Computed values

Q: What does DFT-r2SCAN give for ErO₆RuSr₂ (P2₁/c, No. 14)?
A: The volume is 13.5 Å³ per atom.
Experiment gives it a volume of 13.48 Å³/atom (diffraction).

Q: What does r²SCAN+U give for CoO₆TiW (P-31c, No. 163)?
A: The mean Co Bader volume is 9.6 Å^3, the mean Ti Bader volume is 6.8 Å^3, the mean W Bader volume is 8.5 Å^3 and the mean O Bader volume is 12.3 Å^3.